DFT results

At the r2SCAN+rVV10 with HSE06 band edges level, Ti on Al's site in AlSb in F-43m shows an E(+/0) - E$_{VBM}$ of 0.45 eV, an E$_{CBM}$ - E(+/0) of 1.32 eV, an E(0/-) - E$_{VBM}$ of 1.04 eV and an E$_{CBM}$ - E(0/-) of 0.72 eV.
At the r2SCAN level, Ti4C in Cmmm shows a magnetization M of 0.00 μ_B/atom.
According to r2SCAN+U, Mg$_7$MnO$_8$ in Fm-3m, no. 225 has a maximum on-site magnetic moment of 4.21 μB, a saturation magnetisation μ_0M_s of 0.00 T and an energy of the lowest non-ferromagnetic order relative to the ferromagnetic state of -3 meV per magnetic atom.
At the HSE06 level, rock-salt neptunium monosulfide (+2.4% biaxial strain in the (001) plane, other dimensions held) shows a theoretical energy band gap of 0.00 eV.
According to r2SCAN, PaTi$_2$O$_6$ in P-31m, no. 162 has an average volume per atom of 12.0 Å^3/atom.
At the r2SCAN level, BaPd$_2$PtIn$_4$ in R-3m, no. 166 shows a theoretical energy band gap of 0.00 eV.
According to LAK, Sn$_5$S$_2$SeTe$_2$ in I4mm, no. 107 has a hole effective mass m$_h$* harmonically averaged over directions of 0.382 m0 and a 50th-percentile optical transition energy of 1.982 eV.
According to r2SCAN with HSE06 band edges, a native P interstitial (P$_{\mathrm{i}}$) in B$_2$AsP in P-4m2, no. 115 has a ZPL energy for hole capture by the -1 charge state of 0.96 eV, a relaxation energy for hole capture in charge state -1 of 0.31 eV, a mean phonon energy ħω for hole capture at q = -1 of 27 meV, a lower limit on the Huang–Rhys factor for hole capture by a center of charge -1 of 11.3, a classical NMP hole-capture barrier (initial charge state -1) of 0.34 eV and an E$_{em}$ (radiative h⁺ capture, initial charge -1) of 0.65 eV.
According to r2SCAN+rVV10, francium oxide in R-3m, no. 166 has a mean atoms-in-molecules (AIM) charge on Fr of 0.71 e and a mean atoms-in-molecules (AIM) charge on O of -1.43 e.
At the r2SCAN+rVV10 level, MnAs(10-10) (P6$_3$/mmc) on top of As$_2$Te$_3$(001) (C2/m) shows a shortest distance across the interface of 2.44 Å and an interfacial dipole energy of 0.424 eV.
According to r2SCAN+D4, distrontium diphosphate in C2/m, no. 12 (remark: without LO-TO splitting) has a highest Γ-point phonon frequency of 1106 1/cm.
Measurements on Cs2CdGe3S8 (P212121) find a = 7.419, b = 12.51, c = 17.084 Å (293 K, diffraction, on the paper's own axes). At the PBEsol level, Cs$_2$CdGe$_3$S$_8$ in P2$_1$2$_1$2$_1$, no. 19 shows a unit-cell parameter a of 7.411 Å, a unit-cell parameter b of 12.733 Å and a length of lattice vector c of 17.000 Å.